Compound  Space group  System  Functional  Remark  Result  expt.
tetragonal Bi2O4Sr  I4/mmm, No. 139  -  r2SCAN+rVV10  -  bulk modulus 51 GPa  -
NaN3  Cm  -  DFT (r2SCAN)  -  high-frequency relative permittivity 2.33; wavenumber of the softest optical phonon 102 cm⁻¹; highest zone-centre vibrational frequency including the LO shift 2276 cm⁻¹; polar coupling factor 1/ε(∞) − 1/ε(0) 0.236  NaN3 (R-3m): electronic permittivity = 2.2
ScBO3  C2/c  -  DFT (r2SCAN)  -  net magnetic moment μ 0.0 μB/atom  -
rhombohedral CHfNZr  R3m, No. 160  biaxial ε∥ = -2.4%, (0001) plane  DFT (LDA)  -  calculated E_gap 0.0 eV  -
tetragonal BaLi2Se4Sn  I-42m, No. 121  -  an optimally tuned hybrid (PBE-based)  -  tuned percentage of short-range HF exchange 34.8 %; spatial spread of the Wannier orbital on which the hybrid functional is tuned 2.74 Å²  -
orthorhombic BrIIn2  Pmmn, No. 59  -  DFT (r2SCAN)  -  net magnetic moment μ 0.0 μB/atom  -
tetragonal AlCu2Pt  I-4m2, No. 119  -  DFT (LDA)  doubtful: it includes the strain energy of another functional's geometry  E_f -0.5 eV atom⁻¹  -
rhombohedral H3Mn7Ti6  R32, No. 155  double counting: fixed, kelvin: 600  PBEsol+DMFT at 600 K with a fixed double counting  -  magnetic-ion character at the poorer band edge in DMFT, set to 0 if gapless or if a wide band determines the gap 0.0 %  -
tetragonal Mn2Sb2Sr  I4/mmm, No. 139  -  r2SCAN+rVV10  -  largest atomic magnetic moment 4.08 Bohr magnetons; net magnetization 0.00 T; energy of the lowest non-ferromagnetic order relative to the ferromagnetic state -304 meV per magnetic atom  -
half-Heusler BiLuPt (110)  F-43m, No. 216  d_slab = 9.4 Å  optB88-vdW  doubtful: it includes the strain energy of another functional's geometry  specific surface energy 1.1 J/m²  -
Zn2STe  R3m  -1.5% uniaxial strain along [0001]  DFT (PBEsol)  -  cell length a 4.060 Å; unit cell dimension c 19.55 Å; crystallographic density Dx 5.182 g/cm^3; mean NN distance 2.391 Å; d_min(Zn–first shell) 2.294 Å; d_max from Zn to its first coordination shell 2.607 Å  -
Ra5Te4Se  I4/m  -  DFT (r2SCAN)  -  mean atomic volume 46 Å^3/atom  -
monoclinic CaGa2O6Si  C2, No. 5  -  DFT (PBEsol)  -  fixed-lattice dE_g/dT near 300 K -1.044 meV/K; ε∞ (PBEsol) 3.6; static dielectric constant (PBEsol) 10.9; PBEsol mean polar optical phonon energy 67 meV  -
hexagonal Lu5Pt3  P63/mcm, No. 193  -  r2SCAN, from the Fermi surface  -  ⟨ωp⟩ 2.84 eV  -
monoclinic yttrium orthoniobate  P2/c, No. 13  neutral missing Y atom, 24 atoms per supercell  HSEsol  -  calculated widest band gap in the vicinity of the Fermi level 2.043 eV; calculated energy separation between the highest filled and lowest empty states 1.108 eV; total magnetic moment per cell 3 Bohr magnetons; maximum site-projected spin moment 0.480 Bohr magnetons  undoped YNbO4 (monoclinic fergusonite, C2/c): band gap = 4.55 eV (powder, UV-vis diffuse reflectance)
triclinic H6MgMoO6  P1, No. 1  -  r2SCAN+U+rVV10  the magnetic order is undecided  largest atomic magnetic moment 1.16 Bohr magnetons; net magnetization 0.21 T; energy of the lowest non-ferromagnetic order relative to the ferromagnetic state 0.0 meV per magnetic atom  -